Task: estimate the r2SCAN result for Ag4GeP10 (R3m, #160).
Answer: nearest neighbours (P–P) 2.16 Å, nearest neighbours (Ag–P) 2.42 Å and nearest neighbours (Ge–P) 2.62 Å

Q: What does r2SCAN give for TiTa2Co2CuInSn2 (Imm2)?
A: The energy of formation is -0.2 eV per atom.

Q: What does SOGGA give for Sr2AsBr (I41/amd)?
A: The volume is 31 Å³ per atom.

Q: What does r2SCAN give for WInYO6 (P42nm, #102)?
A: The electronic permittivity is 4.68, the ionic permittivity is 22.5, the refractive index is 2.16, the birefringence is 0.084, the reflectance below the gap is 0.135 and the electronic polarisability is 15.3 Å³ per formula unit.

Q: What does r2SCAN+rVV10 give for švenekite (CaH4As2O8)?
A: The volume is 11 Å³ per atom.
In experiments on it, the volume is 10.99 Å³/atom (diffraction).

Task: estimate the r2SCAN+rVV10 result for Ag3RbCs2P2 (R-3m, #166).
Answer: calculated least direct gap 1.85 eV

Task: estimate the r2SCAN result for Cu8O8(NO3) (Fmm2) (remark: has imaginary modes; without LO-TO splitting).
Answer: top optical phonon 1402 cm⁻¹

Task: estimate the r2SCAN result for GaNi8As2 (Immm, #71).
Answer: field gradient Vzz (Ga) -1.29 ×10²¹ V/m², field gradient's asymmetry (Ga) 0.25, quadrupole coupling size (Ga) 5.34 MHz, highest NQR line (Ga) 2.70 MHz, field gradient Vzz (As) -1.80 ×10²¹ V/m² and field gradient's asymmetry (As) 0.62

Task: estimate the r2SCAN result for NiAs-type BaO.
Answer: mean Bader basin volume (Ba) 24.6 Å³ and mean Bader basin volume (O) 16.5 Å³

Q: What does r2SCAN + spin-orbit coupling give for electrons as charge carriers in CaB12H12 (C2/c, #15)?
A: The Seebeck coefficient at 600 K (doping 1e+18 per cm³) is -540 μV/K, the Seebeck coefficient at 600 K (doping 1e+19 per cm³) is -343 μV/K, the Seebeck coefficient at 600 K (doping 1e+20 per cm³) is -161 μV/K and the Seebeck coefficient at 600 K (doping 1e+21 per cm³) is -53 μV/K.

Q: What does r2SCAN give for Y3Ba2Si2O8F5 (Pba2, #32) (remark: signs depend on the cell's orientation)?
A: The piezoelectric stress coefficient (e15) is 0.26 C/m², the piezoelectric stress coefficient (e24) is 0.16 C/m², the piezoelectric stress coefficient (e31) is 0.07 C/m², the piezoelectric stress coefficient (e32) is -0.30 C/m² and the piezoelectric stress coefficient (e33) is 0.61 C/m².

Q: What does r2SCAN+U give for MnIn2GaO6 (P1)?
A: The bulk over shear modulus is 2.27, the longitudinal sound speed is 6.39 km/s, the transverse sound speed is 3.37 km/s, the mean sound speed is 3.77 km/s, the Debye temperature is 501 K and the minimum lattice thermal conductivity is 1.5 W/(m K).

Task: estimate the HSE06 result for BiSr4SbO (Cmcm, #63).
Answer: electronic permittivity 7.47, refractive index 2.73, birefringence 0.089, reflectance below the gap 0.216 and electronic polarisability 35.1 Å³ per formula unit

Task: estimate the HSE06 + spin-orbit coupling result for holes in Y2CaTe4 (P2/m, #10).
Answer: highest power factor over relaxation time (300 K) 4.1 ×10¹⁰ W/(m K² s), highest power factor over relaxation time (600 K) 13 ×10¹⁰ W/(m K² s) and highest power factor over relaxation time (900 K) 23 ×10¹⁰ W/(m K² s)

Task: estimate the r2SCAN result for Al7Ga4Cu3O18 (C2/m, #12).
Answer: net moment 0.0 μB per atom

Task: estimate the r2SCAN shifted to the HSE06 gap result for Pb2BaF6 (C2/m, #12).
Answer: onset of direct absorption at 1 per μm 5.32 eV, calculated onset above band gap 0.18 eV, onset of direct absorption at 10 per μm 5.58 eV, direct absorption at 589 nm 0.00 per μm and efficiency of an ideal solar cell 0.5 μm thick by direct absorption 0.0 %

Q: What does r2SCAN give for Pd9Au2Zn (P4/mmm)?
A: The nearest neighbours (Pd–Pd) is 2.71 Å, the nearest neighbours (Pd–Zn) is 2.71 Å and the nearest neighbours (Pd–Au) is 2.78 Å.

Q: What does r2SCAN give for AlIn2Y6 (P-62m, #189)?
A: The net moment is 0.5 μB per atom.

Q: What does r2SCANh give for BiCuTe2 (P3m1)?
A: The net moment is 0.0 μB per atom.

Q: What does r2SCAN + spin-orbit coupling give for electrons as charge carriers in apatite-type Sr5P3O12F?
A: The Seebeck coefficient at 300 K (doping 1e+18 per cm³) is -402 μV/K, the Seebeck coefficient at 300 K (doping 1e+19 per cm³) is -211 μV/K and the Seebeck coefficient at 300 K (doping 1e+20 per cm³) is -66 μV/K.

Q: What does PBEsol give for LuCsS2O8 (P-3m1, #164)?
A: The mean electronic relative permittivity is 2.474, the long-wavelength refractive index (mean over directions) is 1.573 and the birefringence (extraordinary less ordinary index) is -0.025.

Q: What does dielectric-dependent PBE0 give for the SiGe3–a-SiO0.8N0.8 interface (remark: a learned potential made the glass; this method failed its lab check)?
A: The calculated insulator gap is 6.428 eV.

Q: What does r2SCAN with HSE06 band edges give for Fe vacancy in FeSi4P4 (P1) (in the growth that favours it most)?
A: The formation energy with Fermi level at valence band top (charge 0) is 2.85 eV, the formation energy with Fermi level at valence band top (charge -1) is 4.29 eV and the formation energy with Fermi level at valence band top (charge -2) is 6.03 eV.

Task: estimate the PBEsol result for Ca2BaF6 (Immm, #71).
Answer: calculated smallest direct gap 6.922 eV

Task: estimate the HISS result for Al3W (Pmm2, #25).
Answer: density of states within about 0.4 eV of the Fermi level 0.231 states/eV per atom

Task: estimate the MACE-MPA-0 (machine-learned potential) result for Ag3K2CsC6 (C2/m, #12).
Answer: shear modulus (Hill average) 14.76 GPa, Young's modulus (Hill average) 38.59 GPa, Poisson's ratio (Hill average) 0.307, longitudinal speed of sound in a polycrystal 4.114 km/s, transverse speed of sound in a polycrystal 2.171 km/s and elastic Debye temperature 241.4 K

Task: estimate the r2SCAN+rVV10 result for Zr3SBr7 (P3m1, #156).
Answer: energy above hull 26 meV/atom, cohesive energy 4.47 eV/atom and density 4.68 g/cm³

Task: estimate the HSE06 result for BaO3 (Aea2, #41) (pressurized to 10 GPa).
Answer: volume 15 Å³ per atom

Task: estimate the TPSS result for Sn3NbS7Se (P3m1, #156) (remark: doubtful: it includes the strain energy of another functional's geometry).
Answer: energy of formation -0.5 eV per atom

Q: What does r2SCAN give for Cs2NbCl4Br2 (I4/mmm)?
A: The volume is 33 Å³ per atom.

Q: What does r2SCAN with HSE06 band edges give for Cl on S's site in SrY2S4 (Pnma) (site 4c at 0.48 0.25 0.28, in the growth that favours it most)?
A: The formation energy with Fermi level at valence band top (charge +1) is -2.18 eV and the formation energy with Fermi level at valence band top (charge 0) is 0.55 eV.

Q: What does PBEsol+DMFT at 600 K give for V3Ti4N8 (R-3m, #166) (double counting: following, bands: pbesol, kelvin: 600)?
A: The magnetic ions' share of the states at the poorer edge of the gap by DMFT, taken as 0 if there is no gap or a wide band sets it is 0.00 %.